DFT results

AgAuSn2Te4 (P2/m, No. 10) was studied in r²SCAN+rVV10, where its wavelength (dip in reflectance) equals 610 nm and its reflectance (dip in reflectance) equals 51 %.
Within r²SCAN+D4, Si2CS2 (I-4m2, No. 119) is found to have a net magnetic moment of 0.00 μB per atom.
Within vdW-DF, TiAgF6 (P-1, No. 2) is found to have a lowest optical phonon at the zone centre (negative if imaginary) of 90.16 cm⁻¹.
Sc2Pt4GaAl (P-3m1, No. 164) was studied in r²SCAN, where its interband ε2 (0.5 eV) equals 64, its interband ε2 (0.75 eV) equals 46, its interband ε2 (1 eV) equals 35, its interband ε2 (1.25 eV) equals 17, its interband ε2 (1.5 eV) equals 11 and its interband ε2 (2 eV) equals 14.
Within r²SCAN, Cu2ZnF8 (P2_1/c, No. 14) is found to have a mean electron effective mass of 1.80 electron masses.
COSe (R3m, No. 160) was studied in rVV10, where its elastic constant C33 equals 42.81 GPa, its elastic constant C44 equals 3.07 GPa and its Poisson's ratio (Hill average) equals 0.273.
Within r²SCAN, the Zr2AlSi2(011) surface (Immm, No. 71) is found to have a work function of 4.14 eV.
Within HSE, CsRbZn8Sb2Te6O32 (P-1, No. 2) is found to have a calculated band gap of 2.67 eV.
Within HSE, β-Ge3N4 (P6_3/m, No. 176) (shear strain of +2.4% between the [1-100] and [11-20] directions) is found to have a calculated smallest direct gap of 3.823 eV, an energy relative to the unstrained cell of 1.777 meV/atom and a shear stress of 1.947 GPa.
Within r²SCAN, Cs2CO3 (Pnma) is found to have an energy above hull of 0.0 meV/atom, a cohesive energy of 4.79 eV/atom and a density of 4.12 g/cm³. Measurements on Cs2CO3 (P21/c) find a density of 4.24 g/cm³.
Within AM05, Hf3V2C4N (R3m, No. 160) is found to have a density of states within about 0.2 eV of the Fermi level of 0.311 states/eV per atom.
KBiW2O8 (C2/c) was studied in r²SCAN, where its isochoric specific heat at 298 K equals 0.310 J/(g K).
Within r²SCAN, SrPdO3 (Cmcm, No. 63) (remark: without LO-TO splitting) is found to have a highest zone-center phonon frequency of 591 cm⁻¹.
Within r²SCAN, marcasite RuP2 (T = 600 K) is found to have a median free path (heat carriers) of 33 nm, a median speed (heat carriers) of 4.1 km/s and a median lifetime (heat carriers) of 7.4 ps.
Within r²SCAN with HSE06 band edges, a Sb-on-Te substitution in garnet-type Ca3Zn3Te2O12 (remark: further charges may be stable) is found to have a unpaired electrons (charge 0) of 1 and a unpaired electrons (charge -1) of 0.00.
Within r²SCAN+rVV10 with HSE06 band edges, interstitial Fe in zinc-blende InSb (F-43m) (in the growth that favours it most) (remark: further charges may be stable) is found to have a formation energy with Fermi level at valence band top (charge +2) of 1.79 eV and a formation energy with Fermi level at valence band top (charge +1) of 1.88 eV.
Within r²SCAN, SrAcNpN4 (I4mm) is found to have a distance to the next valence band of 0.00 eV.
Within r²SCAN+U, CuCrV4O12 (C2, No. 5) is found to have an effective density of valence states at 300 K of 8.2e+20 per cm³, a distance to the next valence band of its spin of 0.40 eV and a distance to the valence top of the other spin of 0.11 eV.
Within r²SCAN+rVV10, a Pu2C3-type Y2C3(100)/tetragonal BaCu2O2(001) junction (remark: this method failed a lab check: work of separation) is found to have a work of separation of 2.32 J/m².
Within r²SCAN, Mg12PtIn3 (P4/mmm) is found to have a plasma frequency of 6.46 eV, a rms Fermi velocity of 9.45 ×10⁵ m/s, a resistivity times mean free path of 11.6 ×10⁻¹⁶ Ω m², a lowest plasma frequency of 5.90 eV, a highest plasma frequency of 6.72 eV and a resistivity times mean free path along best axis of 10.8 ×10⁻¹⁶ Ω m².
Tl3Mg2PaSe6 (C2/m) was studied in r²SCAN+rVV10, where its electron density of states mass equals 16 m_e, its effective density of conduction states at 300 K equals 1.6e+21 per cm³, its distance to the next conduction band equals 0.05 eV, its hole mass equals 0.60 m_e, its hole density of states mass equals 0.83 m_e and its effective density of valence states at 300 K equals 1.9e+19 per cm³.
KCoRhCl6 (C2) was studied in r²SCAN+U+rVV10, where its nearest neighbours (Rh–Cl) equals 2.34 Å, its nearest neighbours (Co–Cl) equals 2.44 Å and its nearest neighbours (K–Cl) equals 3.07 Å.
Within CAM-B3LYP, Se (C222_1, No. 20) (ε_[100] = +1%, uniaxial) is found to have a calculated smallest direct gap of 4.812 eV. Experimentally, unstrained Se (P3221) has a smallest direct gap of 1.95 eV (at an unstated temperature).
Ag3AuIn3O8 (P-1, No. 2) was studied in r²SCAN, where its formation energy equals -0.92 eV per atom.